Computed values

At the r2SCAN+U level, Cs3Mo2F9 in P6_3/mmc shows a cell volume per atom of 20.7 Å3/atom. As measured, CaAl2SiO6 (Ca-Al-pyroxene, C2/c) has a density of 3.438 g/cm³ (298 K). At the r2SCAN level, CaAl2SiO6 in C2 shows a crystallographic density D_x of 3.44 g/cc, an energy above the convex hull of competing phases of 20 meV/atom and a cohesive energy of 6.39 eV/atom. In experiments on RhAl (Pm-3m), the density is 8.1 g/cm³ (X-ray). According to r2SCAN, RhAl in P213 has a crystallographic density D_x of 7.85 g/cc, an energy above the convex hull of competing phases of 184 meV/atom, a cohesive energy of 5.50 eV/atom and a D(E_F) of 0.16 per eV per atom. According to r2SCAN, ordered Hf0.25Zr0.75O2 in I-42m has a crystallographic density D_x of 7.14 g/cc, an energy above the convex hull of competing phases of 30 meV/atom and a cohesive energy of 7.57 eV/atom. In the lab, GeP (C2/m) shows a band gap of 0.9 eV. According to PBE+D3(BJ), GeP in C2/m has a calculated band gap of 0.31 eV. At the rev-vdW-DF2 level, a 2D sheet of tetragonal PbO (N = 3 layers) shows a cleaving energy of 0.29 J m⁻². At the HSE06 level, LiGaSi2N4 in Pc shows a calculated E_g^dir of 5.55 eV, a crystallographic density D_x of 3.96 g/cc and an energy above the convex hull of competing phases of 0 meV/atom. At the r2SCAN level, vuagnatite (CaAlSiO4(OH)) shows a heat of formation of -2.94 eV/atom. When unstrained RuO2 (P42/mnm) is measured, the volume is 10.46 Å³/atom (diffraction). At the LDA level, rutile RuO2 (+3% equibiaxial strain in (001)) shows a cell volume per atom of 10.4 Å3/atom. According to DD-r2SCANH with spin-orbit coupling, KLiZnTe2 in I-4m2 has a lowest direct band-to-band transition energy minus band gap in DD-r2SCANH of 0.09 eV. At the r2SCAN+rVV10 level, GaRh3Se5 in Pmn21 shows a bulk modulus B_0 of 126 GPa. Measurements on ScAuSn (F-43m) find a volume of 22.04 Å³/atom (diffraction). According to r2SCAN, half-Heusler ScAuSn in F-43m has a cell volume per atom of 22.5 Å3/atom. According to r2SCAN+U+rVV10, Co2OCl2 in Fddd has a net magnetization of 0.00 Bohr magnetons per atom. At the PBEsol level, AlBN2 in P3m1 (+1.5% equibiaxial strain in (0001)) shows a directionally averaged hole effective mass (harmonic mean) of 0.946 mₑ, a strain energy per atom of 6.619 meV/atom and an average in-plane normal stress (+ tensile, − compressive) of 8.427 GPa. According to r2SCAN+U, Na2Li2Cr3F12 in P4_2/n has a calculated band gap of 2.60 eV. Experiment gives TlReO4 (phase not stated) a density of 6.89 g/cm³. At the r2SCAN level, TlReO4 in Cmcm shows a crystallographic density D_x of 6.18 g/cc, an energy above the convex hull of competing phases of 34 meV/atom and a cohesive energy of 5.13 eV/atom. In experiments on TiAg (P4/mmm), the volume is 17.17 Å³/atom (diffraction). According to r2SCAN, TiAg in P4/nmm has a cell volume per atom of 16.9 Å3/atom. According to r2SCAN, K2VAsO5 in Pmc2_1 has a crystallographic density D_x of 3.15 g/cc and a cohesive energy of 4.77 eV/atom. According to r2SCAN, LuO(OH) in P2_1/m has a net magnetization of 0.00 Bohr magnetons per atom. At the r2SCAN linear response level, CsVBr3 in P6_3/mmc (transition: Néel) shows a Weiss temperature from linear-response exchange parameters of -324 K. According to r2SCAN+U, MgAlCrO4 in Imma has a maximum local magnetic moment of 2.44 μB, a saturation magnetization of 0.00 T and a min(E_non-FM) − E_FM of -16 meV per magnetic atom. According to r2SCAN+rVV10, TlNdSe2 in R-3m has a wavenumber of the softest optical phonon of 45 cm^-1, a wavenumber of the lowest infrared-active vibration of 45 cm^-1 and a Reststrahlen band width (Re ε < 0) within 30–330 cm⁻¹ of 29 cm^-1. At the r2SCAN level, AsSeI in Pmn2_1 shows a heat of formation of -0.12 eV/atom. At the HSE06 level, Cd2PI in Pna2_1 shows a calculated band gap of 2.05 eV.